First-principles data

compound  symmetry  system  theory  remark  result  measured
AuHfSn  F-43m  -  PET-OMat-S (machine-learned potential)  -  shear modulus (Hill average) 9.01 GPa; Young's modulus (Hill average) 26.26 GPa; elastic constant C11 106.5 GPa; elastic constant C12 101.0 GPa; elastic constant C44 18.72 GPa; Poisson's ratio (Hill average) 0.457  -
molybdenum hemicarbide  P-31m  -  r2SCAN  without LO-TO splitting  highest zone-center phonon frequency 667 cm⁻¹  -
Zn3BeS4  I-42m  holes  HSE06 + spin-orbit coupling  -  Seebeck coefficient at 600 K (doping 1e+18 per cm³) 679 μV/K; Seebeck coefficient at 600 K (doping 1e+19 per cm³) 481 μV/K; Seebeck coefficient at 600 K (doping 1e+20 per cm³) 289 μV/K; Seebeck coefficient at 600 K (doping 1e+21 per cm³) 123 μV/K  -
NbPtSi/AlGaSb2(001)  -  -  r2SCAN  -  interface energy 1.07 J/m²  -
O5Sb2Se  Aem2  -  r2SCAN+rVV10  -  depth of the self-trapped electron's level 2.97 eV; electron self-trapping energy 1.16 eV; self-trapping energy of an electron on a metal or metalloid 0.00 eV  -
Ga5Al2Sb7  R3m  neutral Ga vacancy (site 4 of 5), 42-atom cell  PBEsol+D3(BJ)  doubtful  net spin moment of the cell 0.998 μB  -
C3Si2  I-4m2  at 5 GPa  r2SCAN  -  change in volume -1.951 %  -
orthorhombic perovskite O3OsSr  -  -  r2SCAN  -  states at the Fermi level 0.22 per eV per atom  -
LiAgF5  I-4  -  r2SCAN  -  bulk modulus 33 GPa  -
BaMoSe3  Pm-3m  -  PBEsol  -  density of states within about 0.2 eV of the Fermi level 0.704 states/eV per atom; elastic constant C44 29.44 GPa  -
AgGa2Mg  I4/mmm  -  r2SCAN  -  mean Bader charge (Mg) 1.58 e; mean Bader charge (Ag) -0.62 e; mean Bader charge (Ga) -0.48 e  -
S2Te3Y6Zn  C2/m  -  r2SCAN+rVV10  -  permittivity at 633 nm (ε1) 1.3; permittivity at 633 nm (ε2) 7.6  -
Ba5Fe3F19  I4/m  -  r2SCAN+U  -  nearest neighbours (Fe–F) 1.92 Å; nearest neighbours (F–F) 2.47 Å; nearest neighbours (Ba–F) 2.49 Å  -
barium hydride nitride  R-3m  small electron polaron  r2SCAN  no self-trapped carrier was found  trapping energy 0.00 eV  -
CuS2  Pnnm  -  r2SCAN  -  states at the Fermi level per eV per atom of its element (Cu 3d) 0.38; states at the Fermi level per eV per atom of its element (S 3p) 0.41  -
MgO12Rh3Sr4  Im-3m  -  r2SCAN  -  absorption of a small sphere in water (400 to 700 nm) 30 μm²/μm³; absorption of a small sphere in water (700 to 1350 nm) 15 μm²/μm³  -
CdCs3Cu3Mg2Te6  F222  -  HSEsol  -  theoretical least direct gap 2.53 eV; theoretical band gap with spin-orbit coupling 2.30 eV; density 5.45 g/cm³; energy above competing phases -2 meV/atom  -
SrRhNpO6  P-31c  -  r2SCAN  -  electrons per atom (filled shells, O 2p) 4.6; band centre from the valence band top (filled shells, O 2p) -3.47 eV  -
InPo  R3m  -  r2SCAN+rVV10  -  states at the Fermi level per eV per atom of its element (In 5s) 0.00; states at the Fermi level per eV per atom of its element (In 5p) 0.002; states at the Fermi level per eV per atom of its element (Po 6p) 0.003  -
Mo3Mn2C  I4/mmm  -  r2SCAN  -  net magnetic moment 0.0 μB per atom  -
AlKLi4O4  P2_1/c  -  HSE06  -  theoretical band gap 5.9 eV  -
Ba3Cu2O5S2Sc2  I4/mmm  -  HSE06  -  theoretical band gap 3.0 eV  band gap 3.27 eV (powder, diffuse reflectance)
lithium copper pyrophosphate  C2/c  -  HSE06  -  theoretical band gap 4.4 eV  -
chalcopyrite silver gallium disulfide  -  Si at the Ga position, in the growth that favours it most  r2SCAN with HSE06 band edges  -  formation energy with Fermi level in mid gap 0.36 eV  -